Simulation summary

Ti3WNi2 [P4/mmm, No. 123], (110) facet, 8.7 Å thick | SOGGA | DOS near E_F (about ±0.2 eV): 1.392 states/eV per atom
SrCuGaN [P4/nmm, No. 129] | DFT-HSE06 (remark: doubtful) | DOS near E_F (about ±0.2 eV): 0.215 states/eV per atom
rock-salt tantalum carbide | SCAN | DOS near E_F (about ±0.2 eV): 0.298 states/eV per atom | Fermi velocity averaged over the Fermi surface: 10.01 10⁵ m/s | directionally averaged bare plasma frequency: 8.521 eV | ⟨ρλ⟩ (orientational average): 6.892 10⁻¹⁶ Ω m²; vs measured: plasma energy = 7.9 eV (fit to optical phase data)
TaMoRuCo4Rh [Amm2] | BLYP | DOS near E_F (about ±0.2 eV): 0.826 states/eV per atom
W2MoCr [Fm-3m], on the lattice of V2MoCr | DFT-r2SCAN | DOS near E_F (about ±0.2 eV): 0.408 states/eV per atom | Fermi velocity averaged over the Fermi surface: 4.308 10⁵ m/s | spin polarisation of the electronic states near the Fermi level: -5.53 % | largest atomic spin magnetic moment: 0.197 μB
Cu3SbTe4 [I-42m, No. 121] | HISS | DOS near E_F (about ±0.2 eV): 0.062 states/eV per atom
1T-PdSe2 [P-3m1], +1.2% uniaxial strain along [0001] | DFT-r2SCAN | DOS near E_F (about ±0.2 eV): 0.369 states/eV per atom | Fermi velocity averaged over the Fermi surface: 4.833 10⁵ m/s | strain energy: 0.278 meV/atom | σ (uniaxial, tension positive): 0.335 GPa
Rh2Ni [C2/m, No. 12], at the lattice parameters of Co2Ni | DFT-r2SCAN | DOS near E_F (about ±0.2 eV): 1.023 states/eV per atom | spin polarisation of the electronic states near the Fermi level: -18.56 % | largest atomic spin magnetic moment: 0.598 μB
CaLaZn [I4mm, No. 107], +1.6% uniaxial strain parallel to [100] | DFT-r2SCAN | DOS near E_F (about ±0.2 eV): 0.885 states/eV per atom | Fermi velocity averaged over the Fermi surface: 2.751 10⁵ m/s | strain energy: 1.272 meV/atom | σ (uniaxial, tension positive): 0.737 GPa
YPtAu2 [I4/mmm, No. 139] | SOGGA | DOS near E_F (about ±0.2 eV): 0.367 states/eV per atom | Fermi velocity averaged over the Fermi surface: 6.203 10⁵ m/s
bismuth oxytelluride (Bi2O2Te) [I4/mmm, No. 139], biaxially strained by +1.6% in the (110) plane, cell otherwise fixed | PBEsol+D3 | DOS near E_F (about ±0.2 eV): 0.078 states/eV per atom
Ca2Au4GaGe3 [P-4m2] | WC (remark: doubtful: the average over energy may be far from the value at the Fermi level itself, and can even change the other way) | DOS near E_F (about ±0.2 eV): 0.415 states/eV per atom